First-principles data

According to r²SCAN+rVV10, orthorhombic FrZnCmTe3 (space group Cmcm) has a largest spin moment within a sphere of 6.81 μB and a best other order less best altermagnet of -3.9 meV per magnetic atom.

At the r2SCAN level, orthorhombic Na3Fe2Se4 (space group Pnma) shows a largest spin moment within a sphere of 3.42 μB, a mean spin splitting in the top 1 eV of filled states of 0.017 eV and a mean spin splitting in the bottom 1 eV of empty states of 0.007 eV.

According to r2SCAN, Sr3AgPtO6 (space group R-3c) has a largest spin moment within a sphere of 0.17 μB.

At the r2SCAN level, tetragonal EuScGe (space group I4/mmm) shows a largest spin moment within a sphere of 6.88 μB.

According to r²SCAN+U, FeB2O4 (space group P-1) has a largest spin moment within a sphere of 3.48 μB and a best other order less best altermagnet of -8.3 meV per magnetic atom.

At the r2SCAN level, FeCoGa2 (space group I4/mmm) shows a largest spin moment within a sphere of 2.28 μB.

At the r²SCAN+U level, clinopyroxene CaMnGe2O6 shows a largest spin moment within a sphere of 4.21 μB. In experiments on CaMnGe2O6 (C2/c), the ordered moment is 4.17 μB (for Mn, 2 K, neutron powder diffraction).

At the r2SCAN level, tetragonal Ba2MnZn2As2O2 (space group I4/mmm) shows a largest spin moment within a sphere of 3.99 μB.

According to r2SCAN, GdRhSi3 (space group I4mm) has a largest spin moment within a sphere of 7.05 μB.

At the r²SCAN+U+rVV10 level, trigonal FeZrI6 (space group P-31m) shows a largest spin moment within a sphere of 3.63 μB.

At the r²SCAN+U level, monoclinic Zn2NiWO6 (space group P21/c) shows a largest spin moment within a sphere of 1.69 μB and a best other order less best altermagnet of -5.4 meV per magnetic atom.

According to r²SCAN+rVV10, trigonal LiTlTcBr6 (space group P-31c) has a largest spin moment within a sphere of 2.17 μB.

At the r2SCAN level, K2Ni2ZrS4 (space group P-1) shows a largest spin moment within a sphere of 0.82 μB.

At the r2SCAN level, KAgPu2S4 (space group Cmcm) shows a largest spin moment within a sphere of 4.74 μB and a best other order less best altermagnet of -6.6 meV per magnetic atom.

At the r²SCAN+U level, Tl2ZnMnF6 (space group Fm-3m) shows a largest spin moment within a sphere of 4.28 μB.

At the r2SCAN level, hexagonal LaCo3B2 (space group P6/mmm) shows a largest spin moment within a sphere of 0.72 μB.